DFT results

[r2SCAN+rVV10] Fm-3m TiC(100) on C2/m ZnV2O6(201) (remark: this method failed a lab check: work of separation): interfacial work of separation = 0.58 J m-2
[r2SCAN+rVV10] MoAgAsS (Pmn21): V/N = 18.6 Å³/atom
[r2SCAN+rVV10 with HSE06 band edges] orthorhombic Ba3GeO(010)/tetragonal Sr4As2O(001) heterostructure: valence band step from Sr4As2O to Ba3GeO = 1.17 eV, conduction band step from Sr4As2O to Ba3GeO = 0.00689 eV
[r2SCAN+rVV10] triclinic In4Sn3O12(100)/cubic ZnS(110) interface: interfacial work of separation = 0.87 J m-2, shortest film–substrate distance = 1.94 Å, interfacial dipole = -0.57 eV
[hybrid DFT (HSE06)] RbLiWBr6 (C2/c): computed E_g = 1.27 eV
[DFT (r2SCAN)] CaPt2ZnSi2 (P-3m1): unscreened free-carrier plasma energy ħω_p = 6.38 eV, smallest eigenvalue of the unscreened plasma frequency tensor = 2.05 eV, lowest volume plasmon energy E_p = 16.76 eV, Q_LSP (−ε′/ε″) at 633 nm = 0.30, solar absorptance α_s (opaque) = 38 %
[r2SCAN+rVV10] La8Bi4SbTe3 (R-3m): unscreened free-carrier plasma energy ħω_p = 3.45 eV, lowest volume plasmon energy E_p = 1.02 eV, above-plasmon transparency window width = 0.28 eV, solar absorptance α_s (opaque) = 64 %, fraction of daylight transmitted by a 10-nm-thick film = 42 %, width of the hyperbolic region = 0.00 eV
[r2SCAN+rVV10] CdIn10GeTe12Se6 (P1): computed E_g = 0.68 eV
[DFT (r2SCAN)] La8As3PS4 (R-3m), neutral native As interstitial, supercell of 32 atoms: maximum displacement of a host atom from its unrelaxed position = 2.551 Å
[r2SCAN+rVV10] rhombohedral CaCN2(11-20)/rhombohedral YOF(0001) interface: interfacial work of separation = 0.58 J m-2, shortest film–substrate distance = 2.24 Å, interfacial dipole = -0.50 eV
[DFT (r2SCAN)] Np2N3 (Ia-3): heat of formation = -1.55 eV atom⁻¹
[DFT (r2SCAN)] TaNbAsP (Pc), under biaxial strain of +1.5% in the (010) plane: lowest zone-center optical phonon frequency (negative if imaginary) = 116.5 1/cm
[DFT (r2SCAN)] La2IrPd3Si4 (P-4m2): V/N = 18.1 Å³/atom
[DFT (r2SCAN)] SrCa2YS4 (P2/m): V/N = 23.4 Å³/atom
[DFT (r2SCAN)] CsCdGaF6 (Imma): heat of formation = -2.85 eV atom⁻¹
[DFT (r2SCAN)] Y3RuIn2 (Cmmm): average QTAIM charge of Y = 1.50 e, average QTAIM charge of Ru = -2.03 e, average QTAIM charge of In = -1.23 e
[DFT (r2SCAN)] NpAgSb2 (P4/nmm): magnetic moment = 0.00 μB/atom
[DFT (r2SCAN)] Zr4In2BN (P-3m1): ε″ (interband, 3 eV) = 11, ε″ (interband, 5 eV) = 11
[DFT (r2SCAN)] double perovskite Cs2NaInF6: average on-site force constant of Cs = 46 N/m, average on-site force constant of Na = 46 N/m, average on-site force constant of In = 345 N/m, average on-site force constant of F = 83 N/m
[HSE06+D3] TeO2 (P21/c): V/N = 15.1 Å³/atom [measured: TeO2 (P41212): volume 14.66 Å³/atom (diffraction)]
[r2SCAN+rVV10] PdPBr3 (C2/m): electron DOS mass m_de = 4.8 m_e, effective conduction band density of states (300 K) = 2.6e+20 cm⁻³, energy separation between the two lowest conduction bands = 1.10 eV, hole effective mass m_h* = 2.2 m_e, hole DOS mass m_dh = 2.6 m_e, effective density of states in the valence band at 300 K = 1.1e+20 cm⁻³
[DFT (r2SCAN)] Sc5Rh3 (Cmmm): L* (CIELAB colour) = 74, color coordinate a* = 5, b* (CIELAB color) = 1, C*_ab = 6
[r2SCAN+D3(BJ)] LaY3Si4 (Cm), Cm atomic arrangement with 44% mixed pairs: heat of formation = -0.87 eV atom⁻¹
[r2SCAN+rVV10] hexagonal Hf5Si3(10-10)/tetragonal Cu2HgGeS4(001) interface (remark: this method failed a lab check: work of separation): interfacial work of separation = 3.24 J m-2
[r2SCAN+rVV10] TlBiW2O8 (C2/c): G = 39 GPa, elastic modulus = 103 GPa
[r2SCAN+rVV10 shifted to the HSE06 gap] Cs3CeSc2S6 (C2/m): computed offset of the absorption onset above the band gap = 0.08 eV, direct optical absorption onset E_onset at 10 μm⁻¹ = 5.05 eV, absorption coefficient at 589 nm from direct transitions = 0.00 per μm, ideal solar cell efficiency η (thickness L = 0.5 μm, direct absorption) = 7.9 %
[r2SCAN+rVV10] C17H16O2 (P-1): V/N = 8.8 Å³/atom
[r2SCAN+rVV10] Ca4C3S (R3m): C 2p orbital occupancy per atom = 3.5, S 3p orbital occupancy per atom = 5.4, occupied S 3p band centre relative to E_F = -4.32 eV
[BEEF-vdW] In4Al4PAs7 (R3m), neutral Al vacancy defect (site 3 of 4), 48-atom simulation cell, with respect to the elemental phases (remark: doubtful: it includes the strain energy of another functional's geometry): E_form = 2.53 eV
[r2SCAN shifted to the HSE06 gap] Ag7TaS6 (Cm): index of refraction for 589 nm light polarized perpendicular to the bc-plane = 3.01, index of refraction for b-polarized light (589 nm) = 3.05, n (E ∥ c, λ = 589 nm) = 3.18
[hybrid DFT (HSE06)] Mo2Si3C5 (R3m), +2% (0001) biaxial strain, out-of-plane dimension fixed: density of electronic states g(E) within roughly 0.2 eV on either side of the Fermi level = 0.249 states/eV per atom, energy relative to the unstrained structure = 14.60 meV atom⁻¹, mean biaxial stress (tension positive) = 10.21 GPa
[DFT (r2SCAN)] TlCe2CuS4 (Cmcm): V/N = 25.4 Å³/atom